DFT results

formula  symmetry  system  theory  remark  result  observed
α-Tl (0001) on top of chalcopyrite-type CuPN2 (100)  -  -  r2SCAN+rVV10  -  smallest cross-interface atomic separation 2.35 Å; interfacial dipole shift -1.59 eV  -
MgNi8  #139  without spin polarization  PBEsol  -  atomic volume 11 A^3/atom  -
TiNi6Zn  #123  -  r2SCAN  -  maximum local moment m_max 0.31 μB; magnetization 0.17 T; absolute value of the spin polarization at E_F 77 %  -
PrAl3Br12  #152  -  r2SCAN+rVV10  -  mean Pr Bader volume 19.8 Å3; mean Al Bader volume 5.3 Å3; mean Br Bader volume 41.1 Å3  -
niobium indium carbide MAX phase  -  -  PBEsol  -  lowest ω_opt(Γ) (< 0 if imaginary) 68.22 cm^-1  -
KLiBiF6  P-31c  -  r2SCAN  -  electron effective mass in the ab plane 1.5 m_0; electron effective mass along c 2.9 m_0  -
MoPd6In  P4/mmm  -  r2SCAN  -  partial DOS of Mo 4d states at E_F per eV and Mo atom 1.56; partial DOS of Pd 4d states at E_F per eV and Pd atom 0.23; partial DOS of In 5s states at E_F per eV and In atom 0.027; partial DOS of In 5p states at E_F per eV and In atom 0.30  -
LaLuO3  Pnma  O vacancy, site 4c at 0.45 0.25 0.62  DD-RSH-CAM  further charges may be stable  (+1/+2) charge transition level above the VBM 3.81 eV; (+1/+2) charge transition level below the CBM 3.78 eV; (0/+1) charge transition level above the VBM 4.92 eV; (0/+1) charge transition level below the CBM 2.67 eV; (-2/0) charge transition level above the VBM 6.48 eV; (-2/0) charge transition level below the CBM 1.11 eV  -
GdYO2Te  #107  -  r2SCAN  -  number of 5d electrons per gadolinium atom in filled states 1.4; DOS-weighted average of E − E_VBM over occupied Gd 5d states -3.99 eV; number of 4f electrons per gadolinium atom in filled states 7.1; DOS-weighted average of E − E_VBM over occupied Gd 4f states -4.52 eV; number of 4d electrons per yttrium atom in filled states 1.4; DOS-weighted average of E − E_VBM over occupied Y 4d states -4.01 eV  -
TiNbMoZn  #99  -  PBEsol  -  Debye characteristic temperature from elastic data 350.5 K  -
C32H34N2O2Te2  P-1  -  MS0  doubtful: it includes the strain energy of another functional's geometry  E_form -0.1 eV per atom  -
Ra2CaMoO6  #225  -  r2SCAN  -  magnetic moment per atom 0.0 Bohr magnetons per atom  -
Mo2Co3Ir3  #187  -  r2SCAN  -  imaginary part of the interband dielectric function at 3 eV 31; imaginary part of the interband dielectric function at 5 eV 10  -
beta-bismuth orthotantalate  -  -  HSE06  -  calculated VBM–CBM gap 4.3 eV  band gap 3.06 eV (powder, UV-vis diffuse reflectance)
Mg2Ir3Ge  #166  -  r2SCAN  -  size of the Ge NMR quadrupolar coupling C_Q 51.2 MHz; highest pure quadrupole resonance frequency of germanium 8.53 MHz  -
KCaCoCl5  #15  -  r2SCAN+U+rVV10  -  mean combined spin moment of each Co atom and the polarization it induces 3 μB  -